Calculated properties

Q: What does r2SCAN give for UVB4 (Pbam) (no spin)?
A: The density is 9.31 g/cm³, the cohesive energy is 6.48 eV/atom and the states at Fermi level is 0.851 per eV per atom.

Task: estimate the r2SCAN result for ThIrP (P63/mmc).
Answer: formation energy -1.38 eV per atom

Q: What does HSE06 give for BaLaGaO4 (I4mm)?
A: The calculated band gap is 4.43 eV.

Q: What does PET-OMAD-S (machine-learned potential) give for TaGa2 (P6/mmm)?
A: The lowest optical phonon at the zone centre (negative if imaginary) is 79.12 cm⁻¹.

Task: estimate the LDA result for an ultrathin sheet of platinum disulfide (P-3m1) (4 layers).
Answer: calculated band gap 0.32 eV
Experimentally, PtS2 (1T layered, P-3m1) has a band gap of 1.03 eV (few layers, film, 3.8 nm, 77 K, STS).

Q: What does r2SCAN give for hcp platinum hydride?
A: The calculated band gap is 0.00 eV.

Task: estimate the r2SCAN result for double perovskite Ca2CoTeO6.
Answer: formation energy -2.15 eV per atom

Q: What does BEEF-vdW give for SrReO3 (Imma)?
A: The net magnetic moment is 0.00 μB per atom.

Task: estimate the r²SCAN+rVV10, for the best-conducting or the mean polarisation result for Sc2PbC (P63/mmc).
Answer: photon energy at which transitions between bands give an ε2 of 1 for the best-conducting or the mean polarisation 0.34 eV and energy of the lowest plasmon for the best-conducting or the mean polarisation 13.73 eV

Q: What does r2SCAN give for LiMo2S4 (I4122) (wavelength: 633, thickness: 10)?
A: The least plasma energy over polarisations is 0.83 eV, the ratio of the second-greatest to the greatest of the three principal plasma energies is 1, the reflectance at 633 nm is 34 %, the plasmonic quality −ε1/ε2 at 633 nm is 0.00, the lightness L* is 63 and the redness a* is 1.

Task: estimate the r2SCAN result for La5Mg (P-3m1).
Answer: volume 35.2 Å³ per atom

Task: estimate the r²SCAN+D4 result for LiH2SI (Pmma).
Answer: volume 19.7 Å³ per atom

Q: What does r²SCAN+rVV10 give for KSrAu2Sb2 (P-3m1)?
A: The volume is 29.8 Å³ per atom.

Q: What does r2SCAN give for Mo4Ni3Al5B4 (Pmmm)?
A: The shear modulus is 120 GPa and the Young's modulus is 304 GPa.

Q: What does r2SCAN give for HfGeTe (P4/nmm)?
A: The shear modulus is 33 GPa and the Young's modulus is 79 GPa.

Q: What does r2SCAN give for La2Y4Se9S2 (Pm) (no spin)?
A: The shear modulus is 36 GPa and the Young's modulus is 92 GPa.